Computed values

At the r2SCAN level, AuOCl in R-3, no. 148 shows an elastic stiffness C11 of 85.3 GPa, an elastic stiffness C12 of 43.0 GPa, an elastic stiffness C13 of 40.4 GPa, an elastic stiffness C33 of 70.7 GPa, an elastic stiffness C44 of 25.8 GPa and an elastic stiffness C14 of -13.3 GPa.
At the r2SCAN+U, at the ground state's structure level, Al2Ca3Si3O12 in Ia-3d, no. 230 shows a predicted Ce³⁺ 5d level position below the host CBM of 1.63 eV.
According to r2SCAN+rVV10, Im-3m Nb(110) on Imma NiFe2O4(100) [spinel (110)] (remark: this method failed a lab check: work of separation) has a work per unit area to separate the interface into two free surfaces of 3.73 J m-2.
At the r2SCAN+rVV10 level, 1L-MoSSe (Se side down)/In(101) shows an unrelaxed work of separation W_sep of 0.434 J m-2, a vertical separation dz at the interface of 3.23 Å, a WF of the contact of 3.88 eV and a sheet-induced vacuum level shift of 1.04 eV.
According to r2SCAN + SOC, GaTe in R-3m, no. 166 has a magnitude of the valence-band spin splitting of 0.00 meV, a valence-band linear Rashba/Dresselhaus spin-splitting coefficient of 0.00 eV Å, a spin-orbit-induced spin splitting in the conduction band of 0.00 meV and a k-linear conduction-band spin-splitting coefficient of 0.00 eV Å.
According to r2SCAN, Ru2Ca2Si2C in C2/m, no. 12 has an average Bader volume of Ca of 13.2 Å^3, an average Bader volume of Ru of 20.8 Å^3, an average Bader volume of Si of 19.8 Å^3 and an average Bader volume of C of 13.8 Å^3.
According to r2SCAN+rVV10, the TiO2(101) (I41/amd)/BaWO4(101) (I41/a) interface has a work per unit area to separate the interface into two free surfaces of 0.855 J m-2, a shortest film–substrate distance of 2.20 Å and an interface dipole of 2.74 eV.
At the r2SCAN level, IrSrAs in I41md, no. 109 shows an EFG Vzz (Sr) of -2.85 ×10²¹ V/m², a strontium electric field gradient (EFG) asymmetry parameter of 0.46, a Sr NQCC (absolute value) of 21.1 MHz, a max. NQR freq. (Sr) of 3.45 MHz, an EFG Vzz (As) of 2.35 ×10²¹ V/m² and an arsenic electric field gradient (EFG) asymmetry parameter of 0.74.
According to r2SCAN, Ta3ZrGe4 in Pm-3m, no. 221 (NM calculation) has an enthalpy of formation of -0.14 eV atom⁻¹.
According to r2SCAN+rVV10, the AgInSe2(101) (I-42d)/AgInS2(101) (I-42d) interface has a reversible work per unit area to separate the interface into two free surfaces of 1.07 J m-2, a shortest cross-interface distance d_min of 2.48 Å and an interface dipole of -0.28 eV.
At the r2SCAN level, Sc2Hf2Zr5 in C2/m shows a volume-normalized absorption cross section of a small nanosphere in water (400–700 nm) of 18 μm²/μm³ and a volume-normalized absorption cross section of a small nanosphere in water (700–1350 nm) of 4.9 μm²/μm³.
According to r2SCAN, CaNF in C2/m, no. 12 has a maximum atomic magnetic moment μ_max of 0.27 μB, a μ0M of 0.00 T, a magnitude of the spin polarization at the Fermi level of 0.00 % and an energy by which FM order is favored over the best competing order of -51 meV per magnetic atom.
At the r2SCAN level, TiNiSi-type NiMnGe shows a maximum atomic magnetic moment μ_max of 3.53 μB, a μ0M of 0.98 T, a magnitude of the spin polarization at the Fermi level of 3 % and an energy by which FM order is favored over the best competing order of 6 meV per magnetic atom.
At the PBEsol level, AlBP2 in Pmn21 (+1.5% uniaxial strain along [100]) shows a lowest zone-centre optic mode frequency (negative when imaginary) of 89.62 1/cm, an orientation-averaged phonon thermal conductivity at 300 K of 57.10 W/m-K and an average lattice thermal conductivity of the isotopically pure crystal at 300 K of 57.83 W/m-K.
According to r2SCAN+rVV10, H7IO10S in P-1, no. 2 has an elastic stiffness C45 of -1.5 GPa, an elastic stiffness C46 of -0.2 GPa and an elastic stiffness C56 of -5.5 GPa.
At the r2SCAN level, ErSF in P4/nmm, no. 129 shows a hole effective mass in the ab plane of 0.46 m0 and a hole effective mass along [001] of 8.5 m0.
At the r2SCAN level, Sn2CoDy in P-1, no. 2 shows a calculated density of 8.69 g/cm^3.
At the HSE06 + SOC level, Ge/Si, pseudomorphic on Si0.375Ge0.625(001) shows a ΔEc (Si relative to Ge) of -0.702 eV, a ΔEv (Ge relative to Si) of 0.719 eV, a calculated energy gap of Ge of 0.695 eV and a calculated energy gap of Si of 0.711 eV. Measurements on the interface of Ge with Si find a valence band offset of 0.78 eV (Ge's edge is the higher, unstrained, derived from SiGe alloys assuming core levels as reference, spatially resolved EELS). Measurements on the interface of Si with Ge find a conduction band offset of 0.222 eV (in size, 298 K, n-Ge on p-Si heterojunction, capacitance-voltage).
According to LAK, D022 Al3Ti has an enthalpy of formation of -0.43 eV atom⁻¹. As measured, Al3Ti (I4/mmm) has a formation enthalpy of -147.7 kJ/mol, or -0.3827 eV/atom (298 K, direct reaction calorimetry).
At the r2SCAN level, HfCuKS3 in Cmcm, no. 63 shows a hole–LO-phonon Fröhlich coupling αh of 2.46, a polaron binding energy for holes of 71 meV, a hole-polaron mass m_pol of 1.3 m0 and a mean LO phonon frequency ωLO of 29 meV.
According to r2SCAN, Ti2MnPt3 in P4/mmm has a μ0M of 0.17 T and a spin polarization at EF of 12 %.
According to r2SCAN, InNiSc2 in P4/mmm, no. 123 has a wavelength of the reflectance dip of 660 nm and a reflectivity at the dip of 40 %.
At the r2SCAN + SOC level, positive charge carriers (holes) in Cs3As2Cl9 in P-3m1, no. 164 shows a S (300 K, doping 1e+18 cm⁻³) of 527 uV/K, a S (300 K, doping 1e+19 cm⁻³) of 330 uV/K, a S (300 K, doping 1e+20 cm⁻³) of 146 uV/K and a S (300 K, doping 1e+21 cm⁻³) of 32 uV/K.
According to r2SCAN+rVV10, W3Te2Se4 in P-6m2, no. 187 has a calculated energy band gap of 0.81 eV.
At the r2SCAN+rVV10 level, a-La2O3-Nb2O5 (37 mol% Nb2O5, balance La2O3) (remark: a learned potential made the glass; this method failed its lab check; its conductivities tend to be low) shows an Allen-Feldman thermal conductivity at 300 K of 0.706 W/m-K and a thermal diffusivity D at T = 300 K of 0.325 mm²/s.
At the vdW-DF2 level, AlAu2BSe4 in I-4, no. 82 (in the unit cell of Ag2AlBSe4) shows a calculated energy band gap of 0.00 eV.
At the HSE06+BSE level, CdSiF6 in R-3, no. 148 ((10-10) in-plane biaxial strain of +1%) shows an EB of the lowest-lying direct exciton of 1.642 eV, an energy of the lowest optically active exciton of 6.279 eV and a RI at 589 nm (incl. excitons) of 1.462.
According to r2SCAN+rVV10, CrSnSe3 in R-3 has a rigidity modulus of 18.3 GPa, an elastic modulus of 47.6 GPa, a Poisson's ratio ν of 0.30, a calculated density of 5.67 g/cm^3, a bulk modulus under hydrostatic loading of 31.9 GPa and an AU of 5.4.
According to MACE-MPA-0 (machine-learned potential), PbHf6As2 in P3, no. 143 has a bulk modulus K of 137 GPa.
According to r2SCAN+rVV10, the YMg(100) (Pm-3m)/SrO(100) (Fm-3m) interface, fit 2 (remark: this method failed a lab check: work of separation) has a work per unit area to separate the interface into two free surfaces of 1.58 J m-2.
At the r2SCAN shifted to the HSE06 gap level, Cs2Cu2Si8O19 in P21/m shows a lowest photon energy with direct absorption coefficient α_dir ≥ 1 μm⁻¹ of 4.70 eV, a calculated absorption onset energy minus bandgap of 0.01 eV, a lowest photon energy with direct absorption coefficient α_dir ≥ 10 μm⁻¹ of 4.70 eV, an α at 589 nm (direct transitions only) of 0.00 per μm and a limiting efficiency of a 0.5-micrometre-thick solar cell based on the direct absorption spectrum of 0.0 %.
According to r2SCAN, CuHoCaSe2S in Cmcm, no. 63 (remark: 4f levels left out) has a hull distance of 0.0 meV/atom and a calculated density of 5.81 g/cm^3.